Calculations on TiCo2NiSi5 in P3m1 (-0.8% uniaxial strain along [11-20]) with r²SCAN yield a lattice parameter a of 3.814 Å, a c of 9.432 Å, a ρ of 5.124 g cm⁻³, an average nearest-neighbor distance of 2.307 Å, a shortest center-to-vertex distance in the Ni coordination polyhedron of 2.319 Å and a longest Ni–neighbour distance in the first coordination sphere of 2.501 Å. With GGA-PBEsol, we obtain for CoNiTe₂O₂ in No. 99 a lattice parameter a of 3.695 Å, a c of 7.617 Å, a ρ of 6.465 g cm⁻³, an average nearest-neighbor distance of 2.090 Å, a shortest center-to-vertex distance in the Ni coordination polyhedron of 1.908 Å and a longest Ni–neighbour distance in the first coordination sphere of 1.908 Å. Calculations on BaCuZn2 in Cmcm with r²SCAN yield a lattice parameter a of 4.120 Å, a b of 11.76 Å, a c of 7.506 Å, a ρ of 6.058 g cm⁻³, an average nearest-neighbor distance of 2.677 Å and a shortest center-to-vertex distance in the Ba coordination polyhedron of 3.160 Å. With rVV10, we obtain for hausmannite (Mn₃O₄) a lattice parameter a of 5.785 Å and a c of 9.483 Å. When it is measured, a = 5.762, c = 9.47 Å (hausmannite). Calculations on TaPt in No. 51 (+1% [001] uniaxial strain) with r²SCAN yield a lattice parameter a of 4.630 Å, a b of 2.783 Å, a c of 5.050 Å, a ρ of 19.19 g cm⁻³, an average nearest-neighbor distance of 2.783 Å and a shortest center-to-vertex distance in the Ta coordination polyhedron of 2.783 Å. With GGA-PBE, we obtain for SmNdMn₂Ni₈ in No. 47 a lattice parameter a of 3.950 Å, a b of 5.033 Å and a c of 8.712 Å. With GGA-PBEsol, we obtain for Co₂Pt₂Cu in No. 44 a lattice parameter a of 2.649 Å, a b of 3.590 Å, a c of 13.31 Å, a ρ of 14.99 g cm⁻³ and an average nearest-neighbor distance of 2.478 Å. Calculations on melilite-type Sr₂MgSi₂O₇ with r²SCAN yield a lattice parameter a of 8.013 Å and a c of 5.163 Å. In the lab, Sr2MgSi2O7 (P-421m) shows a = 8.011, c = 5.164 Å (293 K, diffraction). With r²SCAN, we obtain for SrPb₃S₄ in No. 166 (+1% [11̄00] uniaxial strain) a lattice parameter a of 4.271 Å, a c of 41.41 Å, a ρ of 6.418 g cm⁻³, an average nearest-neighbor distance of 2.996 Å, a shortest center-to-vertex distance in the S coordination polyhedron of 2.993 Å and a longest S–neighbour distance in the first coordination sphere of 3.028 Å. Calculations on cubic perovskite SrTaO3 in Pm-3m with r²SCAN yield a lattice parameter a of 4.032 Å, a ρ of 8.022 g cm⁻³, an average nearest-neighbor distance of 2.183 Å, a shortest center-to-vertex distance in the Ta coordination polyhedron of 2.016 Å and a longest Ta–neighbour distance in the first coordination sphere of 2.016 Å. Experimentally, SrTaO3 (Pm-3m) has a = 4.05 Å (film, 74 nm, FFT of cross-sectional TEM image). With HSE, we obtain for SrCO₃ in No. 160 a lattice parameter a of 5.138 Å, a c of 8.619 Å, a ρ of 3.732 g cm⁻³, an average nearest-neighbor distance of 1.538 Å, a shortest center-to-vertex distance in the Sr coordination polyhedron of 2.555 Å and a longest Sr–neighbour distance in the first coordination sphere of 2.747 Å. In the lab, SrCO3 (strontianite, Pnma) shows a density of 3.76 g/cm³ (given as specific gravity). Calculations on K4ThO4 in C2/m with HSE yield a lattice parameter a of 12.87 Å, a b of 3.751 Å, a c of 9.177 Å, a ρ of 3.964 g cm⁻³, an average nearest-neighbor distance of 2.460 Å and an interaxial angle β in the conventional cell of 121.2 °. With HSE, we obtain for Rb₂PdBr₄Cl₂ in No. 139 a lattice parameter a of 7.388 Å, a c of 10.53 Å, a ρ of 3.860 g cm⁻³, an average nearest-neighbor distance of 2.694 Å and a shortest nearest-neighbor distance of 2.319 Å. Calculations on MgIn₂Se₄ in No. 121 ((110) in-plane biaxial strain of +0.8%) with HSE yield a lattice parameter a of 5.835 Å, a c of 12.04 Å, a ρ of 4.618 g cm⁻³, an average nearest-neighbor distance of 2.598 Å, a shortest center-to-vertex distance in the Mg coordination polyhedron of 2.594 Å and a longest Mg–neighbour distance in the first coordination sphere of 2.596 Å. Calculations on Mg₃NiAu₂ in No. 123 with r²SCAN yield a lattice parameter a of 3.175 Å, a c of 9.634 Å, a ρ of 8.985 g cm⁻³, an average nearest-neighbor distance of 2.735 Å and an average distance d_avg from Ni to the 8 nearest atoms of 2.669 Å. With r²SCAN, we obtain for a Cd-on-Ag substitution (Cd_Ag) in CrAg₃Se₄ in No. 215 (doped with 8.33% cadmium) a lattice parameter a of 6.229 Å, a doped-site bond distance d_avg, averaged over the 4 nearest neighbours of 2.637 Å and a ΔV_atom/V_atom of 1.028 %.